Calculated properties

We ran r²SCAN on Ag3Au4Ga4 (P-1) and found that its absorption cross section per unit volume of a small sphere in water from 400 to 700 nm is 13 μm²/μm³ and its absorption cross section per unit volume of a small sphere in water from 700 to 1350 nm is 2.3 μm²/μm³.
We ran r2SCAN+rVV10 with HSE06 band edges on a film of lithium niobite (0001) (P63/mmc) on dicalcium germanide (100) (Pnma) and found that its valence-band edge of the film above that of the substrate is -1.58 eV and its conduction-band edge of the film above that of the substrate is 0.0835 eV.
When Mn6GaGe (P4/mmm) (+2% biaxial strain in the (100) plane, other dimensions held) is calculated with HSE, the magnetic moment is 1.0 μB per atom.
We ran r2SCAN+rVV10 on Ti2SnPtS8 (P3m1) and found that its cell length a is 3.515 Å, its lattice parameter c is 22.78 Å, its mass per unit volume is 4.537 g/cm^3 and its nearest-neighbor distance averaged over all atoms is 2.451 Å.
When Ti5Ge3N (P63/mcm) is calculated with r²SCAN, the absorption cross section per unit volume of a small sphere in water from 400 to 700 nm is 12 μm²/μm³ and the absorption cross section per unit volume of a small sphere in water from 700 to 1350 nm is 5.0 μm²/μm³.
When MoCrSi4 (C2/m) is calculated with r²SCAN, the N_4d(EF) of Mo in states/(eV·Mo atom) is 0.13, the N_3d(EF) of Cr in states/(eV·Cr atom) is 0.18 and the N_3p(EF) of Si in states/(eV·Si atom) is 0.024.
When Te2O3F3 (R-3) is calculated with HSE, the calculated direct band gap is 3.87 eV, the calculated band gap with SOC is 3.77 eV and the calculated lowest direct bandgap including spin-orbit interaction is 3.86 eV.
We ran HSE06+SOC on holes in CaBi6V4O20 (P-1) and found that its Seebeck coefficient S at room temperature and doping concentration 1e+18 cm⁻³ is 673 μV/K, its Seebeck coefficient S at room temperature and doping concentration 1e+19 cm⁻³ is 474 μV/K, its Seebeck coefficient S at room temperature and doping concentration 1e+20 cm⁻³ is 278 μV/K and its Seebeck coefficient S at room temperature and doping concentration 1e+21 cm⁻³ is 83 μV/K.
When Zr2Zn (I4/mmm) is calculated with r²SCAN, the heat of formation is -0.2 eV atom⁻¹.
When Ag2ZnGa8 (C2/m) is calculated with r²SCAN, the number of electrons in occupied 4d states per Ag atom is 9.7, the occupied Ag 4d band centre relative to EF is -5.47 eV, the number of electrons in occupied 3d states per Zn atom is 9.9, the occupied Zn 3d band centre relative to EF is -7.93 eV, the number of electrons in occupied 4s states per Ga atom is 1.2 and the occupied Ga 4s band centre relative to EF is -5.94 eV.
When a magnesium dopant on an aluminum site in AlF3 (Cmcm) (4a site (0, 0, 0), most favorable growth conditions for the defect) is calculated with r2SCAN with HSE06 band edges (remark: further charges may be stable), the defect formation enthalpy with the Fermi energy at midgap is -0.82 eV.
When CaCuMgF6 (P-31c) is calculated with r2SCAN and HSE06, the optical dielectric constant is 2.08, the lattice contribution to the static dielectric constant is 3.82, the refractive index n is 1.44, the birefringence Δn is 0.020, the sub-bandgap reflectance is 0.033 and the electronic part of the polarisability (αel) is 7.20 Å³ per formula unit.
We ran r²SCAN on NiAs-type CrTe and found that its average linear thermal expansion coefficient at room temperature is 16.0 ppm/K, its direction-averaged linear thermal expansivity at room temperature from a full quasi-harmonic calculation is 17.6 ppm/K, its electronic thermal expansion coefficient αel is 0.1 ppm/K, its average Gruneisen parameter at room temperature is 1.79, its thermal pressure coefficient γV at room temperature is 3.1 MPa/K and its zero-point lattice expansion ΔV/V is 0.45 % of volume. Measurements on it find a linear thermal expansion coefficient of -9.6 10⁻⁶/K (280 to 340 K, variable-temperature X-ray diffraction).
We ran r2SCAN+rVV10 on a strontium titanate (110) (Pm-3m)/InGaO3(11-20) (P63/mmc) stack and found that its separation work is 1.55 J m⁻², its shortest interatomic distance across the interface is 1.91 Å and its interface dipole is 0.50 eV.
When an YPd3(100) (Pm-3m)/BiCuS2(001) (Pnma) stack is calculated with r2SCAN+rVV10, the shortest interatomic distance across the interface is 2.35 Å and the interface dipole is -1.13 eV.
We ran r²SCAN on Sc3Au2Zn4 (C2/m) and found that its interband ε2 at 0.5 eV is 64, its interband ε2 at 0.75 eV is 55, its interband ε2 at 1 eV is 34, its interband ε2 at 1.25 eV is 21, its interband ε2 at 1.5 eV is 17 and its interband ε2 at 2 eV is 13.